{"formula": "LaSbS2Br2", "sg": "P21/c", "xc": "r2SCAN+rVV10", "atomic volume [Å³ per atom]": 28.2, "expt.": "volume = 28.48 Å³/atom (diffraction)"}
{"formula": "Ta5W4", "sg": "I4/mmm", "case": "(110) surface plane, thickness t = 20.5 Å", "xc": "r²SCAN", "density of states N(E) averaged over approximately E_F ± 0.2 eV [states/eV per atom]": 0.781}
{"formula": "Ga4Al2Sb3P3", "sg": "P3m1", "xc": "r²SCAN", "lowest ω_opt(Γ) (< 0 if imaginary) [1/cm]": 36.19, "mean phonon thermal conductivity κ_ph at a temperature of 300 K [W/m-K]": 17.96, "lattice contribution to the thermal conductivity normal to the c axis at 300 K [W/m-K]": 21.58, "mean κ_lat of the monoisotopic crystal at T = 300 K [W/m-K]": 18.34}
{"formula": "Ca2AuZn2As3", "sg": "P63/mmc", "xc": "HSE", "theoretical band gap [eV]": 0.00}
{"formula": "La2Ir4GeSb3", "sg": "P-4m2", "case": "121Sb Mössbauer resonance", "xc": "r²SCAN", "average isomer shift relative to InSb [mm/s]": 2.56}
{"formula": "SrSiAs2", "sg": "I-42d", "xc": "HSE06+D3", "theoretical smallest direct gap [eV]": 1.33, "energy relative to competing phases [meV per atom]": 19}
{"formula": "Mn5Si", "sg": "Amm2", "xc": "r²SCAN", "partial DOS of Mn 3d states at E_F per eV and Mn atom": 0.47, "partial DOS of Si 3p states at E_F per eV and Si atom": 0.25}
{"formula": "Zn2SnO4", "sg": "Cmmm", "case": "evaluated at temperature T = 300 K", "xc": "r²SCAN", "κ_ph [W/m-K]": 13, "isotopically pure lattice thermal conductivity [W/m-K]": 13, "lattice thermal conductivity κ_L for 100 nm grains [W/m-K]": 8.1, "phonon thermal diffusivity [mm²/s]": 4.7, "C_V/V [MJ/(m³ K)]": 2.77, "specific-heat-weighted anharmonic phonon linewidth in percent of frequency": 2.4}
{"formula": "Zr3S", "sg": "I-4", "xc": "r²SCAN", "average volume of zirconium atoms by Bader partitioning [Å^3]": 19.1, "average volume of sulfur atoms by Bader partitioning [Å^3]": 20.7}
{"formula": "NaPrGeS4", "sg": "P21/m", "xc": "r²SCAN", "remark": "4f levels left out", "E_above_hull [meV per atom]": 11, "density ρ [g/cc]": 3.56}
{"formula": "Zr2ZnGa2", "sg": "Fdd2", "xc": "r²SCAN", "4d-projected electron count per Zr site in the occupied bands": 3.2, "band center ε_4d − E_F of occupied Zr states [eV]": -1.57, "3d-projected electron count per Zn site in the occupied bands": 9.9, "band center ε_3d − E_F of occupied Zn states [eV]": -7.37, "4s-projected electron count per Ga site in the occupied bands": 1.2, "band center ε_4s − E_F of occupied Ga states [eV]": -6.62}
{"formula": "TaNbWMo", "sg": "F-43m", "xc": "r2SCAN+SOC", "atomic volume [Å³ per atom]": 16.7}
{"formula": "Ti5Rh3", "sg": "P4/mmm", "xc": "r²SCAN", "mean Bader effective charge Q_B of Ti [e]": 1.00, "mean Bader effective charge Q_B of Rh [e]": -1.56}
{"formula": "scheelite-type AgIO4", "case": "electron carriers", "xc": "HSE06 with spin–orbit coupling", "thermoelectric power at 300 K and a carrier density of 1e+18 cm⁻³ [μV K⁻¹]": -372, "thermoelectric power at 300 K and a carrier density of 1e+19 cm⁻³ [μV K⁻¹]": -184, "thermoelectric power at 300 K and a carrier density of 1e+20 cm⁻³ [μV K⁻¹]": -54}
{"formula": "MnFeNi2", "sg": "R3m", "xc": "GGA-PBEsol", "remark": "doubtful", "total magnetic moment per atom [μB/atom]": 0.09}
{"formula": "Bi2Sb2STe5", "case": "neutral antisite Sb on the Te sublattice (site 1 of 5) in a sheet, 20-atom supercell", "xc": "r2SCAN+D3(BJ)", "theoretical widest gap in the density of states around E_F [eV]": 0.863, "theoretical highest occupied to lowest unoccupied eigenvalue gap [eV]": 0.000}
{"formula": "Sc3Sb2Se", "sg": "C2/m", "xc": "r²SCAN", "density ρ [g/cc]": 5.33, "energy relative to competing phases [meV per atom]": 20, "energy of cohesion [eV atom⁻¹]": 4.62, "DOS at the Fermi level [per eV per atom]": 0.36}
{"formula": "K2Sb(CO3)(PO4)", "sg": "P21/m", "xc": "r²SCAN", "remark": "without LO-TO splitting", "highest Γ-point phonon frequency [1/cm]": 1679}
{"formula": "K3PaBr6", "sg": "P21/c", "xc": "r2SCAN+rVV10 shifted to the HSE06 gap", "refractive index n (λ → ∞)": 1.74, "ε_inf": 3.03, "refractive index at a wavelength of 589 nm": 1.58, "long-wavelength birefringence": 0.011, "optical anisotropy Δn (589 nm)": 0.195, "direct-transition absorption onset at α = 1 × 10⁴ cm⁻¹ [eV]": 1.83}
{"formula": "Hf2VNi2Pd2As4", "sg": "Pm", "xc": "r²SCAN", "DOS at E_F with SOC [per eV per atom]": 0.27}
{"formula": "AgAlS2", "sg": "P3m1", "case": "Ti substituting for Ag, 1 in 9", "xc": "r²SCAN", "net spin magnetic moment per cell [μB]": 3, "largest single-site spin moment (m_max) [μB]": 1.770}
{"formula": "IrSi", "sg": "P21/c", "xc": "r²SCAN", "stiffness coefficient c44 [GPa]": 110, "stiffness coefficient c55 [GPa]": 127, "stiffness coefficient c66 [GPa]": 147, "stiffness coefficient c15 [GPa]": 18.7, "stiffness coefficient c25 [GPa]": 25.1, "stiffness coefficient c35 [GPa]": -10.3}
{"formula": "CsNa2MoF6", "sg": "P21/c", "xc": "r2SCAN+U", "total magnetic moment per atom [μB/atom]": 0.30}
{"formula": "Y4P2Te", "sg": "R-3m", "xc": "r2SCAN+rVV10", "monolayer thickness excluding van der Waals radii [angstrom]": 10.14, "lattice strain on going from bulk to free-standing monolayer [%]": -0.2, "interlayer distance in the bulk crystal [angstrom]": 13.32, "min. interlayer contact length [angstrom]": 3.84}